Calculated properties

CdCN2 (space group R-3m) was studied in DFT-LDA, where its cell volume per atom equals 12.7 Å³ per atom. In the lab, it shows a volume of 13.10 Å³/atom (diffraction). Within rVV10, Co2AlSi (space group Fm-3m) (opposite spins on successive (110) layers) is found to have a cell volume per atom of 11.1 Å³ per atom. Ag3Cu (space group I4/mmm) was studied in LDA (VWN), where its calculated band gap equals 0.00 eV. Within r2SCAN meta-GGA, a chemically disordered alloy of Sn0.738Ge0.262O2 (space group P4_2/mnm) is found to have a heat of mixing of 32.1 meV atom⁻¹, an interaction parameter Ω of 0.498 eV per shared site, a density of 6.77 g cm⁻³ and a deviation from Vegard's law, (V − V_Vegard)/V_Vegard of 0.2 %. Pd(IO3)2 (space group Pbca) was studied in optB86b-vdW, where its ΔHf equals -0.38 eV/atom. Within r2SCAN with HSE06 band edges, a S_Cd center in CdZn3S4 (space group P-43m) (at the allowed chemical potentials that minimize its formation energy) is found to have a formation energy E_f of the defect with charge +3 for a Fermi level at the top of the valence band of 1.35 eV, a formation energy E_f of the defect with charge +2 for a Fermi level at the top of the valence band of 1.14 eV, a formation energy E_f of the defect with charge +1 for a Fermi level at the top of the valence band of 1.40 eV, a formation energy E_f of the defect with charge 0 for a Fermi level at the top of the valence band of 2.27 eV, a formation energy E_f of the defect with charge -1 for a Fermi level at the top of the valence band of 4.20 eV and a formation energy E_f of the defect with charge -2 for a Fermi level at the top of the valence band of 6.20 eV. Cu2Au2TiO4 (space group P-1) was studied in r2SCAN+U, where its cell volume per atom equals 12.4 Å³ per atom. A La_Ca center in CaAl2SiO6 (space group Cc) was studied in r2SCAN with HSE06 band edges, where its no. of unpaired electrons for defect charge +1 equals 0.00, its no. of unpaired electrons for defect charge 0 equals 1 and its no. of unpaired electrons for defect charge -1 equals 0.00. Tl3TaSe4 (space group I-43m) was studied in r2SCAN+rVV10 and r2SCAN, where its vibrational frequency with the highest IR intensity equals 60 cm-1, its intensity of the strongest infrared line equals 472 km/mol, its ΣI_IR equals 1028 km/mol and its highest polar longitudinal optical phonon frequency equals 284 cm-1. RbNaCd2Cl6 (space group C2/c) was studied in r2SCAN+rVV10, where its electric field gradient (EFG) Vzz at rubidium nuclei equals -3.29 ×10²¹ V/m², its electric field gradient asymmetry η at the rubidium nucleus equals 0.65, its Rb quadrupolar coupling magnitude equals 10.6 MHz, its highest NQR transition frequency for Rb equals 5.67 MHz, its electric field gradient (EFG) Vzz at sodium nuclei equals -0.76 ×10²¹ V/m² and its electric field gradient asymmetry η at the sodium nucleus equals 0.15. Within r2SCAN+rVV10 with dielectric-dependent hybrid r2SCAN band edges, the BeTe(110)/Si(110) interface, lattice match 3 (remark: this method missed its lab check) is found to have a valence-band edge of the film above that of the substrate of -0.48 eV and a conduction-band edge of the film above that of the substrate of 1.13 eV. GeSi9 (space group Imm2) was studied in GGA-PBEsol, where its density equals 2.662 g cm⁻³, its average nearest-neighbour interatomic distance equals 2.356 Å, its lattice parameter a equals 3.859 Å, its length of lattice vector b equals 19.29 Å, its cell parameter along the c axis equals 5.455 Å and its mean Ge-site bond distance (CN = 4) equals 2.392 Å. Within r2SCAN meta-GGA, SrIn6Sn2 (space group P4/mmm) is found to have a free-carrier plasma energy without interband screening of 5.22 eV, a smallest principal Drude plasma energy ħω_p of 5.08 eV, a lowest plasmon energy of 11.26 eV, a plasmonic FOM (−Re ε/Im ε) at 633 nm of 1.0, a solar absorptivity of the opaque material of 22 % and a light transmittance τv of a 10 nm layer of 15 %. Within r2SCAN meta-GGA, amorphous Zn0.58Ga0.42O1.21 (remark: a learned potential made the glass) is found to have a total dielectric constant (electronic + ionic) of 12.5. Ni3ZnGa2 (space group P4/mmm) was studied in r2SCAN meta-GGA, where its per-atom electron population of the occupied Ni(3d) states equals 9.0, its band center ε_3d − EF of occupied Ni states equals -2.08 eV, its per-atom electron population of the occupied Zn(3d) states equals 10, its band center ε_3d − EF of occupied Zn states equals -7.53 eV, its per-atom electron population of the occupied Ga(4s) states equals 1.1 and its band center ε_4s − EF of occupied Ga states equals -7.85 eV. CaAg2SnSe4 (space group Imma) was studied in r2SCAN meta-GGA, where its DOS at EF with SOC equals 0.40 per eV per atom. OsPSb (space group Pmn21) was studied in GGA-PBEsol (remark: doubtful), where its average electronic part of the relative permittivity equals 20.89, its mean phonon thermal conductivity κph at a temperature of 300 K equals 30.21 W/(m K), its orientation-averaged phonon thermal conductivity at 300 K for isotopically pure material equals 31.32 W/(m K) and its long-wavelength index of refraction (isotropic average) equals 4.570. Within HSE06 hybrid DFT, a F_S center in Ca(SCN)2 (space group C2/c) is found to have a (1+/1−) thermodynamic transition level above the valence band edge of 1.00 eV and a (1+/1−) thermodynamic transition level below the conduction band edge of 3.59 eV. Within OFR2, TiV5 (space group C2/m) is found to have a DOS near EF (about ±0.2 eV) of 1.721 states/eV per atom. Within r2SCAN+rVV10, K2TcI4Br2 (space group C2/m) is found to have an effective electron mass at 5° to the ab-plane normal of 1.4 mₑ, an electron effective mass at 5° from the a axis of 2.4 mₑ and an electron mass parallel to the b-axis of 6.4 mₑ. Within r2SCAN meta-GGA, ScMnNi (space group Imma) is found to have a per-atom electron population of the occupied Sc(3d) states of 2.0, a band center ε_3d − EF of occupied Sc states of -1.82 eV, a per-atom electron population of the occupied Mn(3d) states of 5.7, a band center ε_3d − EF of occupied Mn states of -2.49 eV, a per-atom electron population of the occupied Ni(3d) states of 8.8 and a band center ε_3d − EF of occupied Ni states of -2.23 eV. Within r2SCAN with spin–orbit coupling, NiPt2Se6 (space group C2/m) (remark: The undoped crystal's own electrons and holes change the coefficient by 10 μV/K or more up to 10²⁰ per cm³ at 300 K, up to 10²⁰ at 600 K and up to 10²¹ at 900 K, and the second set's often at heavier doping and lower temperature too. Those values, of which some even have their sign reversed, hang on the overlap, and on giving electrons and holes the same relaxation time. r2SCAN can close a real gap. HSE06 gives these bands a gap of 0.11 eV) is found to have a Seebeck coefficient α (undoped, direction of maximum σ, T = 300 K) of -21 μV/K, a Seebeck coefficient α (undoped, direction of maximum σ, T = 600 K) of -24 μV/K, a Seebeck coefficient α (undoped, direction of maximum σ, T = 900 K) of -50 μV/K, a Seebeck coefficient α without doping (second most conductive axis, T = 300 K) of -105 μV/K, a Seebeck coefficient α without doping (second most conductive axis, T = 600 K) of -74 μV/K and a Seebeck coefficient α without doping (second most conductive axis, T = 900 K) of -20 μV/K. Within r2SCAN shifted to the HSE06 gap, Ca4SnS5 (space group I4) is found to have an ordinary refractive index at 589 nm of 2.58 and a nc(589 nm) of 3.79. AgCuAl2S4 (space group Pc) was studied in r2SCAN meta-GGA, where its density equals 3.72 g cm⁻³, its energy relative to competing phases equals 19 meV atom⁻¹ and its cohesive energy (E_coh) equals 4.14 eV/atom. Within r2SCAN meta-GGA, Zr3NiIr2InGa2 (space group Amm2) is found to have a N_4d(EF) of Zr in states/(eV·Zr atom) of 0.46, a N_3d(EF) of Ni in states/(eV·Ni atom) of 0.32, a N_5d(EF) of Ir in states/(eV·Ir atom) of 0.46, a N_5s(EF) of In in states/(eV·In atom) of 0.015, a N_5p(EF) of In in states/(eV·In atom) of 0.33 and a N_4s(EF) of Ga in states/(eV·Ga atom) of 0.017. Within r2SCAN+rVV10, Cs2Pb2UTe6 (space group C2/m) is found to have an electron density-of-states effective mass of 26 mₑ, a conduction-band effective DOS at 300 K of 3.4e+21 cm⁻³, a CB1–CB2 separation of 0.18 eV, a mh* of 1.3 mₑ, an effective hole mass for density of states calculations of 2.2 mₑ and a valence-band effective DOS at 300 K of 8e+19 cm⁻³. Within HSE06 hybrid DFT, Cs2Al2BiAsH2 (space group P3m1) (1 + 1 superlattice) is found to have a ΔHf of -0.40 eV/atom. α-W(100) grown on CaPtO3(011) was studied in r2SCAN+rVV10 (remark: this method failed a lab check: work of separation), where its W_sep equals 5.65 J m⁻². Within HSE06 hybrid DFT, Mg2Zn5STe6 (space group Cm) is found to have a mean Zn-site bond distance (CN = 4) of 2.626 Å. Within r2SCAN meta-GGA, Ti8C2N3 (space group C2/m) is found to have a G of 111 GPa and a Young's modulus of 279 GPa. FeCoNiPt (space group Pmmm) was studied in r2SCAN meta-GGA, where its average interband ε₂ between 800 and 2500 nm equals 26. Ca5Ge3 (space group I4/mcm) was studied in r2SCAN meta-GGA, where its lightness (L*) equals 76, its CIELAB red-green coordinate a* equals -8, its colour coordinate b* equals -3 and its CIELAB chroma C* equals 9.